Simulation summary

triclinic SrZnMn(PO$_4$)$_2$ [P-1], temp. 300 K by r2SCAN+U → phonon thermal conductivity (κ$_{ph}$) 2.2 W m-1 K-1, monoisotopic lattice thermal conductivity 2.2 W m-1 K-1, phonon thermal conductivity κ$_{ph}$ in grains of size 100 nm 1.8 W m-1 K-1, lattice contribution to the thermal diffusivity 0.94 mm²/s, volumetric heat capacity at constant volume 2.35 MJ/(m³ K), specific-heat-weighted anharmonic phonon linewidth in percent of frequency 3.0
denningite-type CuMnTe$_4$O$_{10}$, temp. 300 K by r2SCAN+U → lattice thermal conductivity along the a axis 1.2 W m-1 K-1, lattice contribution to the b-axis thermal conductivity 1.2 W m-1 K-1, c-axis lattice thermal conductivity 2.2 W m-1 K-1
SrLa2SnO6 [R-3], at 300 K by DFT-r2SCAN → lattice thermal conductivity along the a axis 3.4 W m-1 K-1, lattice contribution to the b-axis thermal conductivity 3.4 W m-1 K-1, c-axis lattice thermal conductivity 2.7 W m-1 K-1
mixed-valence perovskite CsAuCl$_3$, temp. 300 K by r2SCAN+rVV10 → lattice thermal conductivity along the a axis 0.53 W m-1 K-1, lattice contribution to the b-axis thermal conductivity 0.53 W m-1 K-1, c-axis lattice thermal conductivity 0.48 W m-1 K-1
tetragonal MgZrPt$_2$Sb$_2$ [I-42d], temp. 600 K by DFT-r2SCAN → phonon thermal conductivity (κ$_{ph}$) 3.9 W m-1 K-1, monoisotopic lattice thermal conductivity 3.9 W m-1 K-1, phonon thermal conductivity κ$_{ph}$ in grains of size 100 nm 2.6 W m-1 K-1, lattice contribution to the thermal diffusivity 2.0 mm²/s, volumetric heat capacity at constant volume 1.91 MJ/(m³ K), specific-heat-weighted anharmonic phonon linewidth in percent of frequency 1.7
hexagonal Ce$_3$AgGeS$_7$ [P6$_3$], temp. 600 K by DFT-r2SCAN → lattice thermal conductivity along the a axis 0.79 W m-1 K-1, lattice contribution to the b-axis thermal conductivity 0.79 W m-1 K-1, c-axis lattice thermal conductivity 1.4 W m-1 K-1
Ca3Sn2S7 [P63], at 600 K by r2SCAN+rVV10 → phonon thermal conductivity (κ$_{ph}$) 1.5 W m-1 K-1, monoisotopic lattice thermal conductivity 1.5 W m-1 K-1, phonon thermal conductivity κ$_{ph}$ in grains of size 100 nm 1.2 W m-1 K-1, lattice contribution to the thermal diffusivity 0.96 mm²/s, volumetric heat capacity at constant volume 1.57 MJ/(m³ K), specific-heat-weighted anharmonic phonon linewidth in percent of frequency 4.8
SrNiP2O7 [P21/c], at 300 K by r2SCAN+U → phonon thermal conductivity (κ$_{ph}$) 2.5 W m-1 K-1, monoisotopic lattice thermal conductivity 2.5 W m-1 K-1, phonon thermal conductivity κ$_{ph}$ in grains of size 100 nm 1.9 W m-1 K-1, lattice contribution to the thermal diffusivity 1.1 mm²/s, volumetric heat capacity at constant volume 2.19 MJ/(m³ K), specific-heat-weighted anharmonic phonon linewidth in percent of frequency 1.9
YbPO4 [I41/amd], at 300 K by DFT-r2SCAN → phonon thermal conductivity (κ$_{ph}$) 13 W m-1 K-1, monoisotopic lattice thermal conductivity 13 W m-1 K-1, phonon thermal conductivity κ$_{ph}$ in grains of size 100 nm 7.3 W m-1 K-1, lattice contribution to the thermal diffusivity 5.3 mm²/s, volumetric heat capacity at constant volume 2.39 MJ/(m³ K), specific-heat-weighted anharmonic phonon linewidth in percent of frequency 1.3 [experimental value: thermal conductivity = 11.71 W/(m K) (polycrystal, 98% dense, 293 K, from thermal diffusivity and specific heat)]
orthorhombic BaTb$_2$O$_4$ [Pnma], temp. 300 K by DFT-r2SCAN → lattice thermal conductivity along the a axis 4.0 W m-1 K-1, lattice contribution to the b-axis thermal conductivity 8.5 W m-1 K-1, c-axis lattice thermal conductivity 3.6 W m-1 K-1
cubic TaMnRuSn [F-43m], temp. 300 K by DFT-r2SCAN → phonon thermal conductivity (κ$_{ph}$) 19 W m-1 K-1, monoisotopic lattice thermal conductivity 20 W m-1 K-1, phonon thermal conductivity κ$_{ph}$ in grains of size 100 nm 12 W m-1 K-1, lattice contribution to the thermal diffusivity 7.4 mm²/s, volumetric heat capacity at constant volume 2.55 MJ/(m³ K), specific-heat-weighted anharmonic phonon linewidth in percent of frequency 0.42
monoclinic Sr$_2$TiIrO$_6$ [C2/m], temp. 600 K by DFT-r2SCAN (remark: metallic, and in good metals electrons carry most of the heat; the lattice part leaves out scattering by electrons, so may be too high) → lattice thermal conductivity along the a axis 2.3 W m-1 K-1, lattice contribution to the b-axis thermal conductivity 2.4 W m-1 K-1, c-axis lattice thermal conductivity 2.4 W m-1 K-1
tetragonal GaPSe$_4$ [I-4], temp. 300 K by r2SCAN+rVV10 → lattice thermal conductivity along the a axis 3.0 W m-1 K-1, lattice contribution to the b-axis thermal conductivity 3.0 W m-1 K-1, c-axis lattice thermal conductivity 4.6 W m-1 K-1
orthorhombic BaCuV$_2$O$_7$ [Pnma], temp. 600 K by DFT-r2SCAN → phonon thermal conductivity (κ$_{ph}$) 1.6 W m-1 K-1, monoisotopic lattice thermal conductivity 1.6 W m-1 K-1, phonon thermal conductivity κ$_{ph}$ in grains of size 100 nm 1.5 W m-1 K-1, lattice contribution to the thermal diffusivity 0.60 mm²/s, volumetric heat capacity at constant volume 2.68 MJ/(m³ K), specific-heat-weighted anharmonic phonon linewidth in percent of frequency 6.5
hexagonal Na$_3$Ca$_3$GaP$_4$ [P6$_3$mc], temp. 600 K by DFT-r2SCAN → phonon thermal conductivity (κ$_{ph}$) 1.1 W m-1 K-1, monoisotopic lattice thermal conductivity 1.1 W m-1 K-1, phonon thermal conductivity κ$_{ph}$ in grains of size 100 nm 0.97 W m-1 K-1, lattice contribution to the thermal diffusivity 0.63 mm²/s, volumetric heat capacity at constant volume 1.76 MJ/(m³ K), specific-heat-weighted anharmonic phonon linewidth in percent of frequency 6.8
rhombohedral Mo$_3$Te$_4$ [R-3], temp. 300 K by DFT-r2SCAN (remark: metallic, and in good metals electrons carry most of the heat; the lattice part leaves out scattering by electrons, so may be too high) → lattice thermal conductivity along the a axis 4.8 W m-1 K-1, lattice contribution to the b-axis thermal conductivity 4.8 W m-1 K-1, c-axis lattice thermal conductivity 4.7 W m-1 K-1
monoclinic CaP$_2$N$_4$ [Cc], temp. 300 K by DFT-r2SCAN → phonon thermal conductivity (κ$_{ph}$) 7.1 W m-1 K-1, monoisotopic lattice thermal conductivity 7.1 W m-1 K-1, phonon thermal conductivity κ$_{ph}$ in grains of size 100 nm 5.0 W m-1 K-1, lattice contribution to the thermal diffusivity 3.4 mm²/s, volumetric heat capacity at constant volume 2.10 MJ/(m³ K), specific-heat-weighted anharmonic phonon linewidth in percent of frequency 1.2
monoclinic Cu$_2$MoO$_5$ [C2/m], temp. 300 K by DFT-r2SCAN → lattice thermal conductivity along the a axis 2.2 W m-1 K-1, lattice contribution to the b-axis thermal conductivity 1.3 W m-1 K-1, c-axis lattice thermal conductivity 1.3 W m-1 K-1